Comparing methods with experiment: Poisson's ratio

### B2 CsI
| source | value | notes |
|---|---|---|
| DFT-PBEsol | 0.244 | calculated |
| revTPSS | 0.227 | calculated |
| PBE0 | 0.252 | calculated |
| DFT-PBE | 0.266 | calculated |
| DFT (LDA) | 0.252 | calculated |
| DFT-HSE06 | 0.258 | calculated |
| rev-vdW-DF2 | 0.236 | calculated |
| DFT-r2SCAN | 0.246 | calculated |
| expt. | 0.255 | CsCl type, 286 K, Hill average of single-crystal elastic constants, ultrasonic pulse |

### perovskite KZnF3 (Pm-3m)
| source | value | notes |
|---|---|---|
| DFT-PBEsol | 0.302 | calculated |
| PBE0 | 0.293 | calculated |
| DFT-HSE06 | 0.292 | calculated |
| DFT-PBE | 0.297 | calculated |
| DFT-r2SCAN | 0.296 | calculated |
| optB88-vdW | 0.297 | calculated |
| PET-OMat-S (machine-learned potential) | 0.301 | calculated |
| B3LYP | 0.296 | calculated |
| expt. | 0.289 | cubic perovskite, 295 K, Hill average of measured single-crystal elastic constants, ultrasonic pulse |

### hcp Tc (P63/mmc)
| source | value | notes |
|---|---|---|
| DFT-r2SCAN | 0.319 | calculated |
| vdW-DF2 | 0.299 | calculated |
| optB88-vdW | 0.303 | calculated |
| DFT-HSE06 | 0.33 | calculated |
| DFT-PBEsol | 0.298 | calculated |
| r²SCAN+rVV10 | 0.317 | calculated |
| DFT (LDA) | 0.302 | calculated |
| PBE0 | 0.323 | calculated |
| expt. | 0.31 | hcp |

### cubic SrCl2
| source | value | notes |
|---|---|---|
| DFT (LDA) | 0.332 | calculated |
| DFT-PBE | 0.326 | calculated |
| PBE0 | 0.322 | calculated |
| vdW-DF3-opt2 | 0.33 | calculated |
| DFT-r2SCAN | 0.323 | calculated |
| r²SCAN+D4 | 0.325 | calculated |
| DFT-HSE06 | 0.323 | calculated |
| DFT-PBEsol | 0.327 | calculated |
| expt. | 0.292 | - |
| expt. | 0.328 | fluorite, 300 K, Hill average from single-crystal constants, resonance |
| expt. | 0.313 | fluorite, 300 K, Hill average of single-crystal constants, pulse ultrasonic elastic constants |

### zinc-blende GaP (F-43m)
| source | value | notes |
|---|---|---|
| PBE0 | 0.231 | calculated |
| DFT-PBE | 0.227 | calculated |
| DFT-r2SCAN | 0.236 | calculated |
| DFT-HSE06 | 0.23 | calculated |
| r²SCAN+rVV10 | 0.235 | calculated |
| MS2 | 0.229 | calculated |
| DFT (LDA) | 0.241 | calculated |
| SevenNet-0 (machine-learned potential) | 0.329 | calculated |
| expt. | 0.31 | single crystal |
| expt. | 0.305 | 298 K |

### MAB phase Mn2AlB2
| source | value | notes |
|---|---|---|
| DFT-r2SCAN | 0.12 | calculated |
| expt. | 0.19 | polycrystal, 97.2% dense, 300 K |

### inverse perovskite LiBaF3
| source | value | notes |
|---|---|---|
| PBE+D3 | 0.247 | calculated |
| DFT-r2SCAN | 0.24 | calculated |
| DFT-PBEsol | 0.25 | calculated |
| SevenNet-0+D3(BJ) (machine-learned potential) | 0.26 | calculated |
| expt. | 0.244 | single crystal, 293 K, Hill average of single-crystal constants, ultrasonic pulse |